Computed values

Compound	Space group	System	Method	Remark	Result	observed
orthorhombic In2AlAs3	C222, #21	-	GGA-PBE	-	reciprocal of the direction-averaged inverse hole effective mass 0.078 m₀	-
B1 BaTe	-	(001) biaxial strain, ε = -2%	GGA-PBEsol	-	reciprocal of the direction-averaged inverse hole effective mass 0.341 m₀; G_Hill 19.15 GPa; E_Hill 49.12 GPa; strain-induced change in total energy 10.61 meV per atom; avg. in-plane stress (+ = tension) -1.982 GPa	-
cristobalite-type BAsO4	-	-	MS2	doubtful	reciprocal of the direction-averaged inverse hole effective mass 2.180 m₀	-
fluorite CaF2	-	-	GGA-PBEsol	-	reciprocal of the direction-averaged inverse hole effective mass 1.898 m₀	-
BeZnS2	P3m1	-1% uniaxial strain along [0001]	rSCAN	-	reciprocal of the direction-averaged inverse hole effective mass 0.583 m₀; strain-induced change in total energy 1.016 meV per atom; uniaxial stress (+ tensile, − compressive) -1.807 GPa	-
B1 SrS	-	uniaxially strained by -1.2% along [111]	optB88-vdW	-	reciprocal of the direction-averaged inverse hole effective mass 0.584 m₀; strain-induced change in total energy 0.862 meV per atom; uniaxial stress (+ tensile, − compressive) -0.821 GPa	-
dolomite CaMgC2O6	-	-	GGA-PBE	doubtful	reciprocal of the direction-averaged inverse hole effective mass 3.837 m₀	-
trigonal Ga5AlN6	P31m, #157	uniaxially strained by -1% along [11-20]	DFT-LDA	-	reciprocal of the direction-averaged inverse hole effective mass 0.477 m₀	-
rhombohedral Ca2PBr	R-3m, #166	-	GGA-PBEsol	-	reciprocal of the direction-averaged inverse hole effective mass 0.665 m₀; G_Hill 23.64 GPa; E_Hill 58.78 GPa; elastic stiffness c11 78.87 GPa; elastic stiffness c12 23.09 GPa	-
fluorite CdF2	Fm-3m, #225	-	PBE+SOC	doubtful	reciprocal of the direction-averaged inverse hole effective mass 2.773 m₀	-
AlInGa6As8	I-42m	-1% uniaxial strain along [100]	DFT-LDA	-	reciprocal of the direction-averaged inverse hole effective mass 0.083 m₀; strain-induced change in total energy 0.570 meV per atom; uniaxial stress (+ tensile, − compressive) -0.749 GPa	-
tetragonal TlInSe2	-	-	GGA-PBEsol	-	reciprocal of the direction-averaged inverse hole effective mass 0.399 m₀; G_Hill 14.86 GPa; E_Hill 38.29 GPa; elastic stiffness c11 46.32 GPa; elastic stiffness c12 17.91 GPa	C11 42.11 GPa (single crystal, ultrasonic pulse-echo overlap), C12 12.59 GPa (single crystal, ultrasonic pulse-echo overlap)
tetragonal MgZn2S3	I-4m2, #119	-	PBE+D4	-	reciprocal of the direction-averaged inverse hole effective mass 0.449 m₀	-
A-type Y2O3	P-3m1, #164	-	rSCAN	doubtful	reciprocal of the direction-averaged inverse hole effective mass 0.938 m₀	-
Sc3AlO6	Cm	-	GGA-PBE	-	reciprocal of the direction-averaged inverse hole effective mass 2.357 m₀	-
Na2O	Fm-3m	-	optB88-vdW	doubtful	reciprocal of the direction-averaged inverse hole effective mass 4.960 m₀	-
cristobalite-type BPO4	-	at p = 3 GPa	PBE+D3(BJ)	doubtful	reciprocal of the direction-averaged inverse hole effective mass 2.240 m₀	-
zinc-blende GaP	F-43m	+2.4% biaxial strain in the (001) plane	SCAN	-	reciprocal of the direction-averaged inverse hole effective mass 0.202 m₀; strain-induced change in total energy 13.01 meV per atom; avg. in-plane stress (+ = tension) 3.576 GPa	unstrained GaP (F-43m): hole mass 0.6 m_e (weighted average)
zinc-blende BP	-	-	r2SCAN meta-GGA	-	reciprocal of the direction-averaged inverse hole effective mass 0.259 m₀	-
CuAu-ordered In0.5Ga0.5P	P-4m2, #115	ε_biax = +2% in the (001) plane, all other strains zero	DFT-LDA	-	reciprocal of the direction-averaged inverse hole effective mass 0.134 m₀; strain-induced change in total energy 9.229 meV per atom; avg. in-plane stress (+ = tension) 3.158 GPa	-
cubic AlAs	-	(111) biaxial strain, ε = +0.8%	PBE+D3	-	reciprocal of the direction-averaged inverse hole effective mass 0.227 m₀; strain-induced change in total energy 1.412 meV per atom; avg. in-plane stress (+ = tension) 1.232 GPa	-
Bi2FeAlO6	Pmm2	-	r2SCAN+rVV10	not the ground state; doubtful	reciprocal of the direction-averaged inverse hole effective mass 3.397 m₀	-
tetragonal Pb2HfSnO6	P4/mmm, #123	-	WC	doubtful	reciprocal of the direction-averaged inverse hole effective mass 1.673 m₀	-
rutile SnO2	-	(001) biaxial strain, ε = +2.25%	DFT-LDA	-	reciprocal of the direction-averaged inverse hole effective mass 1.498 m₀; strain-induced change in total energy 11.07 meV per atom; avg. in-plane stress (+ = tension) 6.468 GPa	-
HfTiO4	Pc	-0.75% uniaxial strain along [001]	GGA-PBEsol	-	reciprocal of the direction-averaged inverse hole effective mass 1.189 m₀; strain-induced change in total energy 0.656 meV per atom; uniaxial stress (+ tensile, − compressive) -2.434 GPa	-
griceite (LiF)	-	-	r2SCAN meta-GGA	doubtful	reciprocal of the direction-averaged inverse hole effective mass 2.324 m₀	-
trigonal BeCdZnTe3	P3m1, #156	-	PBEsol+D3(BJ)	-	reciprocal of the direction-averaged inverse hole effective mass 0.253 m₀	-
rock-salt CaSe	Fm-3m, #225	at p = 4 GPa	DFT-LDA	-	reciprocal of the direction-averaged inverse hole effective mass 0.341 m₀; G_Hill 42.75 GPa; E_Hill 107.4 GPa; elastic stiffness c11 173.7 GPa; elastic stiffness c12 23.15 GPa	-
tetragonal SnSi5	I-4m2, #119	-	GGA-PBE	-	reciprocal of the direction-averaged inverse hole effective mass 0.180 m₀; G_Hill 50.62 GPa; E_Hill 124.2 GPa; elastic stiffness c11 149.8 GPa; elastic stiffness c12 28.37 GPa	-
ZnO	F-43m	+2.4% uniaxial strain along [110], other dimensions held	GGA-PBEsol	-	reciprocal of the direction-averaged inverse hole effective mass 0.328 m₀; strain-induced change in total energy 3.482 meV per atom; uniaxial stress (+ tensile, − compressive) 5.136 GPa	unstrained ZnO (wurtzite, P63mc): hole mass 0.59 m_e
rhombohedral CsBiSe2	R-3m, #166	-	GGA-PBEsol	doubtful	reciprocal of the direction-averaged inverse hole effective mass 0.598 m₀	-
BaPbTi2O6	Pmm2	on the lattice of BaPbZr2O6	GGA-PBEsol	doubtful	reciprocal of the direction-averaged inverse hole effective mass 1.251 m₀	-